Calculated properties

Compound & Symmetry & System & Theory & Remark & Result & experimental value \\
\hline
V & Im-3m & - & r2SCAN & - & D(EF) 1.67 per eV per atom & - \\
rhombohedral CsNaPb2Cl6 & R3 & - & r²SCAN+rVV10 & - & E above hull 69 meV/atom; crystal binding energy relative to isolated atoms 3.33 eV atom⁻¹; D_calc 4.06 g/cc; formation energy per atom including spin-orbit coupling -1.667 eV atom⁻¹ & - \\
monoclinic Fr3BAs2 & C2/c & - & r²SCAN+rVV10 & - & magnitude of e²qQ/h at the As site 22.9 MHz; highest NQR transition frequency for As 12.0 MHz & - \\
tetragonal Ta5VFe4 & P4/mmm & - & r2SCAN & - & V spin moment magnitude (with SOC) 1.04 Bohr magnetons; net spin magnetic moment including spin–orbit interaction 2.62 μB per formula unit & - \\
1T-CrTe2 & P-3m1 & - & r²SCAN+D3 & D3 may have made this false & lattice parameter a 3.827 Å; length of lattice vector c 6.080 Å & a = 3.796, c = 6.026 Å (1.6 K, neutron powder diffraction) \\
tetragonal BiGa2S4 & P4/nnc & - & r²SCAN+rVV10 & - & κL along a at 300 K (BTE, r2SCAN) 3.48 W/(m·K); lattice thermal cond. κ_latt ∥ b (T = 300 K, r2SCAN, Boltzmann eq.) 3.48 W/(m·K); c-axis κ_lat at 300 K from first-principles Boltzmann transport (r²SCAN) 7.55 W/(m·K); mean free path above which phonons carry half of the heat at 300 K (Boltzmann transport, r²SCAN) 62.0 nm; directionally averaged lattice thermal conductivity κl at 300 K for a monoisotopic composition (Peierls–Boltzmann equation, r2SCAN) 4.97 W/(m·K); four-phonon scattering rate of heat-carrying phonons normalized to their total rate at 300 K (Boltzmann equation, r2SCAN functional) 6.2 % & - \\
LiFeN & Pnma & - & r2SCAN & - & net spin moment 0.00 μ_B/atom & - \\
triclinic HgZn2NpO6 & P-1 & - & HSE06 & - & theoretical minimum direct energy gap 3.62 eV & - \\
tetragonal Ba5Ho8Zn4O21 & I4/m & - & HSE06 & 4f levels left out & theoretical energy band gap 4.90 eV & - \\
monoclinic Gd5Po2O10Cl3 & C2/m & - & r2SCAN & - & crystal binding energy relative to isolated atoms 5.64 eV atom⁻¹; D_calc 6.92 g/cc; formation energy per atom including spin-orbit coupling -2.744 eV atom⁻¹ & - \\
RaHgTe2 & I4/mcm & - & r²SCAN+rVV10 & - & theoretical energy band gap 1.53 eV & - \\
monoclinic Li4ZnSe3 & Cc & - & r2SCAN & - & electron DOS effective mass 0.34 m_e; NC (300 K) 5e+18 cm^-3; E_CB2 − E_CB1 0.82 eV; hole effective mass 1.2 m_e; hole DOS mass mdh 2.7 m_e; 300 K effective density of valence-band states NV 1.1e+20 cm^-3 & - \\
Sc12Ir3Br16 & P-1 & - & r²SCAN+rVV10 & - & saturation magnetisation μ_0M_s 0.014 T; spin polarisation P(EF) -97 % & - \\
Cs3Hg2CdF9 & P-3m1 & - & r2SCAN & - & splitting of the top two valence bands 0.00 eV & - \\
MgZn3Se2Te2 & P3m1 & - & evGW@r²SCAN & - & theoretical direct band gap 2.293 eV & - \\
Li2TaNbFe2Sn2 & P-4m2 & 1 + 1 superlattice & LDA & doubtful: it includes the strain energy of another functional's geometry & formation energy from the elements -0.32 eV atom⁻¹ & - \\
monoclinic PbPu(AsO4)2 & C2/m & - & r2SCAN & - & E above hull 46 meV/atom; crystal binding energy relative to isolated atoms 4.77 eV atom⁻¹; D_calc 6.28 g/cc; formation energy per atom including spin-orbit coupling -1.877 eV atom⁻¹ & - \\
monoclinic Zn2NiAsO6 & C2/c & - & r²SCAN+U & - & Zn-site Vzz -2.91 ×10²¹ V/m²; η of the EFG at Zn 0.31; magnitude of e²qQ/h at the Zn site 8.57 MHz; highest NQR transition frequency for Zn 2.52 MHz; Ni-site Vzz -3.96 ×10²¹ V/m²; η of the EFG at Ni 0.13 & - \\
Y5P4O & I4 & - & r2SCAN & - & Y 4d orbital occupancy per atom 1.9; Y 4d-band center vs. EF (occupied states) -3.66 eV; P 3p orbital occupancy per atom 4.0; P 3p-band center vs. EF (occupied states) -3.08 eV; O 2p orbital occupancy per atom 4.9; O 2p-band center vs. EF (occupied states) -4.89 eV & - \\
trigonal Ba3NbCr2O9 & P-3m1 & neutral Ba vacancy (V_Ba) (site 2 of 2), 30-site supercell & r2SCAN & doubtful & electronic DOS in a window of about ±0.4 eV centered on the Fermi energy 0.325 states/eV per atom; electron spin polarization in an energy window around EF -25.05 % & - \\
monoclinic CsNiS & C2/m & - & r²SCAN+rVV10 & - & D(EF) 0.29 per eV per atom & - \\
tetragonal Ti3Co2Au & P4/mmm & - & r2SCAN & - & modulus of rigidity (G) 62.1 GPa; Young's modulus (Y) 164 GPa; Poisson's ratio σ 0.32; D_calc 8.74 g/cc; bulk modulus (K) 154 GPa; universal anisotropy factor AU 0.55 & - \\
VO(AsO4) & P21/c & - & r2SCAN & - & theoretical energy band gap 2.64 eV & - \\
Ti2N2O & I4/mmm & on the lattice of Zr2N2O & PBEsol & doubtful & one-third of the trace of the high-frequency dielectric tensor 9.623; directionally averaged long-wavelength refractive index 3.102 & - \\